DFT results

formula & space group & case & measured & theory & remark & result \\
\hline
CaAs2P & P-1 & - & - & DFT (r2SCAN) & - & bulk modulus B$_{0}$ 48 GPa \\
C14H32Gd2O28 & P-1 & - & - & r2SCAN+rVV10 & - & local magnetic moment on Gd 6.88 μ_B \\
BaTiS3 & C2/m & - & - & DFT (PBEsol) & - & heat of formation -1.8 eV per atom \\
LiBiCu2F8 & I422 & - & - & hybrid DFT (HSE06) & - & calculated smallest direct band-gap energy E$_{g}$,dir 4.94 eV; calculated energy gap including spin-orbit interaction 4.77 eV \\
ZrWMo2S8 & P-6m2 & - & - & MS-B86bl & - & electronic DOS in a window of about ±0.4 eV centered on the Fermi energy 0.133 states/eV per atom \\
hexagonal FeCoPt$_{2}$Ni$_{2}$ & P$\bar{6}$m2 & 4 GPa & - & DFT (PBEsol) & - & ΔV/V -1.609 % \\
Mn3TiP6Te2O24 & R3 & - & - & r2SCAN+U & - & main component V$_{zz}$ of the EFG tensor at Ti -0.33 ×10²¹ V/m²; η of the EFG at Ti 0.00; Ti quadrupolar coupling magnitude 1.96 MHz; highest NQR transition frequency for Ti 0.420 MHz \\
tetragonal BaPt$_{2}$Zn$_{2}$ & I4/mmm & - & - & DFT (r2SCAN) & - & heat of formation -0.7 eV per atom \\
monoclinic CoSbP & P2$_{1}$/c & valence-band holes & - & r2SCAN with spin–orbit coupling & The undoped crystal's own electrons and holes change the coefficient by 10 μV/K or more up to 10¹⁸ per cm³ at 300 K, up to 10¹⁹ at 600 K and up to 10²⁰ at 900 K, and the second set's often at heavier doping and lower temperature too. Those values hang on the gap, and on giving electrons and holes the same relaxation time. r2SCAN usually makes a gap too narrow. HSE06 gives these bands a gap of 0.28 eV & 300 K Seebeck coefficient when doped to 1e+18 carriers per cubic centimeter 358 uV/K; 300 K Seebeck coefficient when doped to 1e+19 carriers per cubic centimeter 268 uV/K; 300 K Seebeck coefficient when doped to 1e+20 carriers per cubic centimeter 107 uV/K; 300 K Seebeck coefficient when doped to 1e+21 carriers per cubic centimeter 32 uV/K \\
FeCoSn4 & I422 & - & - & DFT (r2SCAN) & - & ρ$_{calc}$ 8.57 g/cm^3; energy relative to competing phases 216 meV per atom; energy of cohesion 3.56 eV per atom; density of states at the Fermi level 0.43 per eV per atom \\
RbCo2Cl6 & C2/c & - & - & r2SCAN+U+rVV10 & - & shortest Co–Cl bond length 2.20 angstrom; shortest Rb–Cl bond length 3.29 angstrom \\
monoclinic RbIn$_{5}$S$_{8}$ & C2/m & antisite In on the Rb sublattice & - & r2SCAN with HSE06 band edges & further charges may be stable & zero-phonon line for electron capture in charge state +1 1.30 eV; lattice relaxation energy for electron capture by the +1 charge state 1.17 eV \\
monoclinic Sr$_{2}$MgWO$_{6}$ & C2/m & - & - & DFT (r2SCAN) & - & main component V$_{zz}$ of the EFG tensor at Sr -2.17 ×10²¹ V/m²; η of the EFG at Sr 0.50; Sr quadrupolar coupling magnitude 16.0 MHz; highest NQR transition frequency for Sr 2.62 MHz; main component V$_{zz}$ of the EFG tensor at Mg 0.105 ×10²¹ V/m²; η of the EFG at Mg 0.62 \\
monoclinic Ba$_{4}$RhAsBrCl & P2/m & - & - & WC & - & average volume per atom 34 A^3/atom \\
Li3GaP2O8 & C2/m & - & - & DFT (PBEsol) & - & bulk modulus B$_{0}$ 102 GPa \\
tetragonal Na$_{2}$GeN$_{2}$ & I4/mmm & - & - & hybrid DFT (HSE06) & - & calculated E$_{g}$ (direct) 1.643 eV \\
tetragonal La$_{2}$Hf$_{2}$O$_{5}$Se$_{2}$ & I4/mmm & absolute temperature 600 K & - & DFT (r2SCAN) & - & median MFP of heat-carrying phonons 19 nm; median group velocity v$_{g}$ of the heat carriers 2.4 km s⁻¹; median phonon scattering time for heat-carrying modes 7.1 ps \\
triclinic Ca$_{2}$TiSnSi$_{2}$O$_{10}$ & P$\bar{1}$ & Al substitutional on Si, under the most favorable growth conditions for the defect & - & r2SCAN with HSE06 band edges & - & formation energy (charge +2, Fermi level at VBM) 0.88 eV; formation energy (charge 0, Fermi level at VBM) 2.02 eV; formation energy (charge -1, Fermi level at VBM) 3.28 eV \\
Co2Pd3Be4 & I4/mmm & double counting: fixed, bands: r2scan, kelvin: 600 & - & r2SCAN+DMFT at 600 K with a fixed double counting, paramagnetic & - & energy gap from paramagnetic DMFT 0.0 eV \\
tetragonal Y$_{4}$SnGe$_{2}$ & I$\bar{4}$2d & - & - & DFT (r2SCAN) & metallic, and in good metals electrons carry most of the heat & ratio of bulk to shear moduli (K/G) 1.62; longitudinal speed of sound 4.68 km s⁻¹; shear sound velocity 2.72 km s⁻¹; average elastic wave velocity v$_{m}$ 3.02 km s⁻¹; θ$_{D}$ 303 K; minimum lattice thermal conductivity 0.64 W m-1 K-1 \\
cubic Sr$_{2}$CaWO$_{6}$ & - & n-type carriers & - & r2SCAN with spin–orbit coupling & - & 600 K Seebeck coefficient when doped to 1e+18 carriers per cubic centimeter -742 uV/K; 600 K Seebeck coefficient when doped to 1e+19 carriers per cubic centimeter -544 uV/K; 600 K Seebeck coefficient when doped to 1e+20 carriers per cubic centimeter -347 uV/K; 600 K Seebeck coefficient when doped to 1e+21 carriers per cubic centimeter -157 uV/K \\
orthorhombic Nb$_{3}$Rh$_{2}$Ir$_{3}$ & Immm & - & - & DFT (r2SCAN) & - & shortest Nb–Rh bond length 2.69 angstrom; shortest Nb–Ir bond length 2.75 angstrom \\
tetragonal InBi & P4/nmm & biaxially strained by +2.4% in the (001) plane & unstrained InBi (P4/nmm): volume 29.88 Å³/atom (diffraction) & DFT (r2SCAN) & doubtful: it relaxed to a cell whose proportions differ from the given one's by over 8% & average volume per atom 32 A^3/atom \\
orthorhombic Y$_{3}$Ir$_{2}$PtIn$_{2}$Sn & Amm2 & - & - & DFT (r2SCAN) & - & ε′(633 nm) 2.3; imaginary permittivity ε″ at 633 nm 14 \\
monoclinic Hf$_{4}$Se$_{5}$S & C2/m & - & - & DFT (r2SCAN) & - & hyperbolic bandwidth 0.75 eV; ⟨ε$_{2}$^inter⟩ (800–2500 nm) 3.5 \\
orthorhombic CsRbPtS$_{2}$ & Imm2 & - & - & r2SCAN+rVV10 & - & energy above the convex hull 10 meV per atom; energy of cohesion 3.88 eV per atom; ρ$_{calc}$ 5.83 g/cm^3; DFT+SOC formation energy -1.095 eV per atom \\
orthorhombic Zr$_{3}$AlO & Cmcm & - & - & DFT (r2SCAN) & - & shear modulus μ 81.1 GPa; tensile modulus 205 GPa; Poisson's coefficient ν 0.27; ρ$_{calc}$ 6.10 g/cm^3; bulk modulus B 146 GPa; elastic anisotropy index Aᵁ 0.62 \\
orthorhombic HfAuSi & Cmcm & - & - & DFT (r2SCAN) & - & ε$_{2}$ at 0.5 eV excluding the intraband (Drude) term 48; ε$_{2}$ at 0.75 eV excluding the intraband (Drude) term 31; ε$_{2}$ at 1 eV excluding the intraband (Drude) term 22; ε$_{2}$ at 1.25 eV excluding the intraband (Drude) term 19; ε$_{2}$ at 1.5 eV excluding the intraband (Drude) term 19; ε$_{2}$ at 2 eV excluding the intraband (Drude) term 23 \\
hexagonal Co$_{3}$Ru & P6$_{3}$/mmc & - & - & r2SCAN with spin–orbit coupling & - & Co orbital moment for magnetization along the c axis 0.095 μ_B; orbital moment μ$_{L}$ of Co for spins parallel to the a axis 0.099 μ_B \\
tetragonal YAu$_{2}$In & I4/mmm & - & - & hybrid DFT (HSE06) & - & calculated band gap E$_{g}$ 0.0 eV \\
monoclinic Co$_{3}$In$_{2}$O$_{8}$ (1 0 0) & C2/m & In-terminated, with 4 O beneath & - & DFT (r2SCAN) & - & electron work function 5.0 eV \\
monoclinic CuZn(SO$_{4}$)$_{2}$ & C2/m & - & - & hybrid DFT (HSE06) & - & largest absolute integrated magnetization in any Cu atomic sphere 0.80 μ_B \\